Computed values

In experiments on HgBr2 (Cmc21), the band gap is 3.5 eV (end member of Hg(Br,I)2 series). According to HSE06, HgBr₂ (mercury(II) bromide) (space group P3̄m1) has a theoretical lowest direct bandgap of 2.81 eV.

At the r2SCAN+D4 level, Mo2TeBr5 (space group C2/m) shows a max. atomic moment of 2.11 μ_B, a μ_0M of 0.00 T and a magnetic energy difference ΔE = E_other − E_FM (lowest-energy other order) of -42 meV per magnetic atom.

At the r2SCAN+rVV10 level, WCl₄ (tungsten tetrachloride) (space group P2₁/c) shows a theoretical energy band gap of 0.2 eV.

At the TPSS level, B1 tantalum monocarbide (pressure: 5 GPa) shows a D(E) averaged from about 0.2 eV below to about 0.2 eV above E_F of 0.310 states/eV per atom and an average band velocity magnitude at E_F of 9.704 10⁵ m/s.

At the rev-vdW-DF2 level, a two-dimensional crystal of ZrSSe (space group P3̄m1) (1-layer) shows a cleaving energy of 0.3 J/m2.

According to r2SCAN+rVV10, Na₂GeSe₃ (space group P2₁/c) has a volume of 26 A^3/atom.

According to r2SCAN+rVV10, YBiSe3 (space group Pnma) has an E_f of -1.3 eV/atom.

According to AM05, A15 Mo3Al (space group Pm-3n) (at 6 GPa) has a D(E) averaged from about 0.2 eV below to about 0.2 eV above E_F of 0.402 states/eV per atom.

According to PBEsol, NaAlGe (space group P4/nmm) has a logarithmically averaged phonon energy ħω_log of 12.8 meV, a λ_L (clean limit) of 122 nm, an intrinsic coherence length ξ_0 of 2329 nm and a product λ⟨ω²⟩ of EPC constant and mean square phonon frequency of 124 meV².

At the r²SCAN level, ZnGeS₂ (space group Pnma) (remark: without LO-TO splitting) shows a maximum zone-center phonon frequency (no LO-TO splitting) of 368 cm-1.

According to r2SCAN+rVV10, Lu₄GeC₂Sb (space group P6̄m2) has a volume of 19 A^3/atom.

Measurements on Mg2Pb (Fm-3m) find a volume of 26.62 Å³/atom (diffraction). According to r²SCAN, Mg₂Pb (magnesium plumbide) (space group Pnma) has a volume of 25 A^3/atom.

According to PBE, Ba₂Lu₃F₁₃ (space group Cm) has a theoretical energy band gap of 6.3 eV.

According to HSE06, PtSnTe (space group P2₁3) has a theoretical lowest direct bandgap of 0.53 eV.

At the MACE-MPA-0 (machine-learned potential) level, TiVB2 (space group P4/mmm) shows a lowest zone-centre optic mode frequency (negative when imaginary) of 197.5 cm-1.

At the SevenNet-l3i5 (machine-learned potential) level, HfPtSi (space group F4̄3m) shows a bulk modulus of 148 GPa.

According to r2SCAN+rVV10, LuAgSe2 (space group R3m) has an E_f of -1.3 eV/atom.

According to r²SCAN, HF (hydrogen fluoride) (space group Cmc2₁) has an E_f of -1.6 eV/atom.

At the PBE level, GdRhS₂ (space group P4/mmm) shows an E_f of -1.2 eV/atom.

According to vdW-DF-cx, PdS2 (space group Pbca) (+2% biaxial strain in the (001) plane, other dimensions held) has a D(E) averaged from about 0.4 eV below to about 0.4 eV above E_F of 0.246 states/eV per atom.

In the lab, In0.5Al0.5N (alloy, wurtzite, P63mc) shows an optical gap of 2.56 eV (film, sputtered on sapphire, degenerate n-type 10^20-10^21 cm-3, Burstein-Moss shifted). According to GW (G₀W₀@PBE), ordered In₀.₅Al₀.₅N (space group P3m1) has a theoretical minimum direct band gap of 1.878 eV.

At the PBE level, LiCo₂Sb₃As₃ (space group R3̄) shows an E_f of -0.2 eV/atom.

According to HSE06@PBE, Cd2ZnS3 (space group I-4m2) has a theoretical energy band gap of 2.3 eV.

According to Boltzmann equation in PET-MAD (on a structure that the potential relaxed and DFT didn't), RbNa₂Ag₃P₂ (space group R3̄m) (temperature: 300) has an average κ_L at room temperature (MLIP, BTE) of 0.80 W/(m·K), a κ_ph at room temperature along the most thermally conductive direction, from the BTE using a machine learning potential (MLP) of 0.80 W/(m·K), a smallest principal value of the MLIP-based BTE lattice thermal conductivity tensor at room temperature of 0.80 W/(m·K), a ratio of maximum to minimum directional lattice thermal conductivity at room temperature from the Boltzmann transport equation with a machine learning interatomic potential of 1.05, an orientation-averaged phonon thermal conductivity at room temperature excluding phonon-isotope scattering (BTE with MLIP force constants) of 0.80 W/(m·K) and an average phonon broadening relative to mode frequency at room temperature from the BTE with a machine-learning force field of 4.7 %.

At the r²SCAN level, LuZrRhZn (space group P4/nmm) shows a crystal density of 9.42 g/cm³, an energy relative to competing phases of 69 meV atom⁻¹, an energy of cohesion of 4.83 eV/atom and a DOS(E_F) of 0.48 per eV per atom.

According to r²SCAN, SrGe₂O₅ (space group P1̄) has an E_f of -2.3 eV/atom.

According to HSE06, LiCaTiF₆ (space group P3̄1c) has a theoretical energy band gap of 3.4 eV.

At the WC level, ordered Ga₀.₅Al₀.₅P (space group P4̄m2) ((001) plane strained biaxially by -2%) shows a CBM effective mass of 0.46 m₀.

According to r²SCAN, MgIrH (space group P4/mmm) has a volume of 11 A^3/atom.

As measured, Sn (I41/amd) has a highest zone-centre phonon of 132.5 cm⁻¹ (β-Sn, Γ5 mode, neutron scattering). According to PBEsol, white tin (tin) (remark: without LO-TO splitting) has a maximum zone-center phonon frequency (no LO-TO splitting) of 133 cm-1.

At the r²SCAN level, LaCuSn (space group P6̄m2) shows a theoretical energy band gap of 0.0 eV.

According to PBE, Rb₂PdH₄ (space group P4₂/mnm) has a crystal density of 3.05 g/cm³, an energy relative to competing phases of -51 meV atom⁻¹ and an energy of cohesion of 2.33 eV/atom.